First-principles data

crystal & symmetry & system & method & volume [Å³ per atom] & experiment \\
\hline
ZnGeAsP & I212121 & - & r²SCAN & 21.2 & - \\
Mo$_{2}$TaTi & Pmmm & - & LDA & 15.5 & - \\
InY$_{4}$C$_{2}$S & P-6m2 & - & r²SCAN & 21.2 & - \\
chalcopyrite CuBS$_{2}$ & - & +3% strain applied along the [001] axis & PET-MAD-S 1.6+D3(BJ) (machine-learned potential) & 14.0 & - \\
Si3As4 & P63/m & - & BEEF-vdW & 25.8 & - \\
C$_{4}$H$_{6}$N$_{4}$O$_{4}$ & R-3 & at p = 6 GPa & SCAN+rVV10 & 7.4 & C4H6N4O4 (R-3) at ambient pressure: volume = 9.41 Å³/atom (293 K, diffraction) \\
LaFCl$_{2}$ & P6$_{3}$/mmc & - & r2SCAN+D3(BJ) & 23.9 & - \\
Al$_{2}$BeSiN$_{4}$ & I-42m & - & r2SCAN+rVV10 & 9.4 & - \\